{"formula": "Ag1 Al1 Co2", "sg": "#187", "case": "(11-20)-oriented surface, t_film = 5.3 Å", "xc": "hybrid DFT (HSE06)", "computed band gap Eg [eV]": 0.00}
{"formula": "B2 Cs1 Nb1 O6", "sg": "#31", "xc": "B3LYP", "computed band gap Eg [eV]": 5.39}
{"formula": "Mg2 O1 S3 Sn1", "sg": "#8", "xc": "hybrid DFT (HSE06)", "computed band gap Eg [eV]": 1.33}
{"formula": "Ag3 Cs1 Se2", "sg": "#164", "xc": "hybrid DFT (HSE06)", "computed band gap Eg [eV]": 2.65}
{"formula": "Ca2MnAl2Si3O13", "sg": "P21/m", "xc": "hybrid DFT (HSE06)", "computed band gap Eg [eV]": 1.47}
{"formula": "Ca1 Mg1 O8 Sc4", "sg": "#160", "xc": "DFT (r2SCAN)", "computed band gap Eg [eV]": 4.38}
{"formula": "Cu2 Gd1 O2 Pr1 Se2", "sg": "#99", "xc": "hybrid DFT (HSE06)", "remark": "4f levels left out", "computed band gap Eg [eV]": 2.46}
{"formula": "Cd1 Mg2 N4 W1", "sg": "#31", "xc": "hybrid DFT (HSE06)", "computed band gap Eg [eV]": 3.57}
{"formula": "Ce1 P2 S7 Tl2", "sg": "#14", "xc": "HSEsol", "computed band gap Eg [eV]": 3.10}
{"formula": "Ba2 Mg3 O5", "sg": "#71", "xc": "hybrid DFT (HSE06)", "computed band gap Eg [eV]": 3.04}
{"formula": "Ba1 Li2 O4 Zr1", "sg": "#121", "xc": "hybrid DFT (HSE06)", "computed band gap Eg [eV]": 5.65}
{"formula": "Pb2MgTeO6", "sg": "Fm-3m", "xc": "hybrid DFT (HSE06)", "computed band gap Eg [eV]": 4.14}
{"formula": "F7 Rh1 Sr2", "sg": "#14", "xc": "hybrid DFT (HSE06)", "computed band gap Eg [eV]": 4.53}
{"formula": "Zn2Sn2SbP3", "sg": "C2", "xc": "hybrid DFT (HSE06)", "computed band gap Eg [eV]": 1.06}
{"formula": "Li3CrO4Cl", "sg": "P4/nmm", "xc": "hybrid DFT (HSE06)", "computed band gap Eg [eV]": 3.98}
{"formula": "Ag1 As1 Eu1", "sg": "#194", "xc": "hybrid DFT (HSE06)", "computed band gap Eg [eV]": 0.00}
{"formula": "Br5 In1 Sn2", "sg": "#140", "xc": "hybrid DFT (HSE06)", "computed band gap Eg [eV]": 2.80}
{"formula": "lanthanum orthovanadate (LaVO4)", "sg": "#125", "xc": "hybrid DFT (HSE06)", "computed band gap Eg [eV]": 4.05, "experimental value": "LaVO4 (monoclinic monazite, P21/c): band gap = 3.4 eV (powder, 300 K, diffuse reflectance)"}
{"formula": "Cl6 K1 Li2 Sb1", "sg": "#148", "xc": "hybrid DFT (HSE06)", "computed band gap Eg [eV]": 4.17}
{"formula": "Ag2CuGeS4", "sg": "I-4", "xc": "HSE12s", "computed band gap Eg [eV]": 0.00}
{"formula": "Hg1 Mg1 Se2", "sg": "#36", "case": "lattice parameters set to CdMgSe2 values", "xc": "TM", "computed band gap Eg [eV]": 0.71}
{"formula": "magnesium carbodiimide (MgCN2)", "sg": "#166", "case": "-1% uniaxial deformation along [0001]", "xc": "vdW-DF-cx", "computed band gap Eg [eV]": 3.64}
{"formula": "Al4 Ge1 O8", "sg": "#12", "xc": "GW (G₀W₀@r2SCAN)", "computed band gap Eg [eV]": 7.28}
{"formula": "Be23 N22 Si5", "sg": "#6", "xc": "hybrid DFT (HSE06)", "computed band gap Eg [eV]": 4.81}